Computed values

r2SCAN+rVV10, without spin-orbit coupling predicts that LiSi7S in P-3m1 has an effective mass of electrons of 0.37 m_e.
DD-RSH-CAM predicts that β-Na2S2 in P63/mmc has a theoretical VBM–CBM gap of 3.51 eV.
DFT (r2SCAN) predicts that KCrSe2 in R-3m has a mean atomic volume of 23.5 Å³/atom.
DFT (PBEsol) gives SmTlPb2 in Cmcm an energy to promote an f electron to empty band states (Hubbard-I limit) of 5.8 eV.
r2SCAN+D3 gives sodium amide in Pmmn a crystallographic density D_x of 1.79 g/cm^3 and an energy relative to the most stable decomposition products of -80 meV/atom. As measured, NaNH2 (Fddd) has a density of 1.39 g/cm³ (298 K).
r2SCAN+U+rVV10 gives V2O3F3 in Pm a magnetic moment per atom of 0.00 μB per atom.
r2SCAN+rVV10 predicts that LuCoC in P42/mmc has a crystallographic density D_x of 9.64 g/cm^3 and a D(E_F) of 0.381 per eV per atom.
DFT (PBE) predicts that boron nitride in R3m has a magnetic moment per atom of 0.00 μB per atom.
r2SCAN+rVV10 gives Rb7Au3W2O8 in Cm a crystallographic density D_x of 4.96 g/cm^3, an energy relative to the most stable decomposition products of 127 meV/atom and an atomisation energy per atom of 4.47 eV per atom.
DFT (PBEsol) predicts that VNbCB in R3m has a Debye temperature (elastic) of 766.1 K.
hybrid DFT (HSE06) gives SrMg2N2 in P-3m1 an E_form of -0.71 eV per atom.
DFT (PBE) gives Sc2PC2 in I4/mmm a mean atomic volume of 12.8 Å³/atom.
DFT (r2SCAN) predicts that ThOsAl2Si in I4mm has a mean atomic volume of 18.9 Å³/atom.
r2SCAN+rVV10 predicts that NbO2(ClO2) in P21 has a low-frequency dielectric constant of 35.1.
DFT (r2SCAN) predicts that K6HCl3 in R3m has a smallest principal plasma frequency ħω_p of 0.00 eV, a flat-surface absorptance averaged over the solar spectrum of 59 %, a plasmonic figure of merit −ε′/ε″ at 633 nm of 2.33, a reflectivity at 633 nm of 35 % and a reflectivity difference ΔR between polarisations at λ = 633 nm of 95 points.
revPBE predicts that Co4HfZrSi4 in Cmmm has a mean atomic volume of 13.7 Å³/atom.
DFT (r2SCAN) predicts that hexagonal hafnium diboride (uniaxial strain ∥ [0001]: -0.8%) has an ab-plane electron-phonon resistivity at 300 K of 4.594 uOhm cm, a phonon resistivity ρ_ph parallel to c at T = 300 K of 5.607 uOhm cm, a λ_e-ph of 0.133 and an electronic mean free path ℓ at 300 K of 47.10 nm. In experiments on unstrained HfB2 (P6/mmm), the resistivity is 10.6 μΩ cm (298 K). In experiments on unstrained HfB2 (hexagonal, P6/mmm), the resistivity is 9 μΩ cm.
DFT (r2SCAN) predicts that Cs2KRuF6 in Fm-3m has a magnetic moment per atom of 0.10 μB per atom.
DFT (r2SCAN) predicts that ThCuGa in I41md has a shear modulus μ of 23 GPa and a Young's modulus of elasticity of 65 GPa.
GFN1-xTB (tight binding) gives TiSi3C4 in P-4m2 (remark: doubtful) an effective mass of electrons of 5.30 m_e.
PBEsol, quasi-harmonic to first order gives Tl2HgGeTe4 in I-42m an orientationally averaged linear TEC α at T = 300 K (GGA-PBEsol) of 27.6 ppm/K, a GGA-PBEsol mean Grüneisen coefficient at 300 K of 1.55 and a PBEsol thermal pressure coefficient at 300 K of 2.09 MPa/K.
a calculation of effective masses (r2SCAN on HSE06's structure, without spin-orbit coupling) predicts that KSr2Ta3O10 in Amm2 has an energy separation to the next band at the valence band maximum of 0.01 eV, a minimum energy separation to the next conduction band for states near the CBM of 0.52 eV and a minimum VB1–VB2 splitting over states near the VBM of 0.00 eV.
BEEF-vdW predicts that Ca3InAs3 in Cm has a magnetic moment per atom of 0.00 μB per atom.
DFT (LDA) predicts that a sheet of rhombohedral CrCl3 in R-3 (1 layer) has a surface ionization potential (IP) of 6.67 eV.
r2SCAN+U predicts that CdCrF6 in R-3 has a crystallographic density D_x of 4.34 g/cm^3 and an energy relative to the most stable decomposition products of -33 meV/atom.
DFT (PBE) gives BiAl3O6 in Cm a harmonic average of the effective mass of holes over crystal directions of 2.262 m_e.
DFT (PBEsol) gives a film with its surfaces parallel to the (111) planes of nickel disilicide (approximately 9 Å thick, with Cu on the outermost Si sites) a work function φ of 4.32 eV.
vdW-DF-C09 gives hexagonal tungsten carbide in P-6m2 a mean atomic volume of 10.4 Å³/atom. In experiments on it, the volume is 10.38 Å³/atom (300 K, diffraction).
derived from r2SCAN and from Eliashberg theory (on PBEsol's linear response) predicts that SrPt2B2C in I4/mmm has a thermodynamic critical field H_c at 0 K of 0 mT.
DFT (r2SCAN) gives SrLa2Sn in P4/mmm a mean atomic volume of 34.1 Å³/atom.
DFT (PBEsol) predicts that zinc-blende indium phosphide ((111) in-plane biaxial strain of +2%) has a theoretical VBM–CBM gap of 0.29 eV. Experimentally, unstrained InP (F-43m) has a band gap of 1.35 eV (300 K).
DFT (PBEsol) gives rock-salt hafnium carbide ((110) in-plane biaxial strain of +1%) a crystallographic density D_x of 12.75 g/cm^3, a mean nearest-neighbour distance of 2.310 Å, a minimum first-shell coordination distance d_min of C of 2.310 Å, a longest C–neighbour distance in the first coordination sphere of 2.327 Å and a strain component in the direction normal to (110) of -0.485 %. When unstrained HfC (NaCl type, Fm-3m) is measured, the density is 12.6 g/cm³.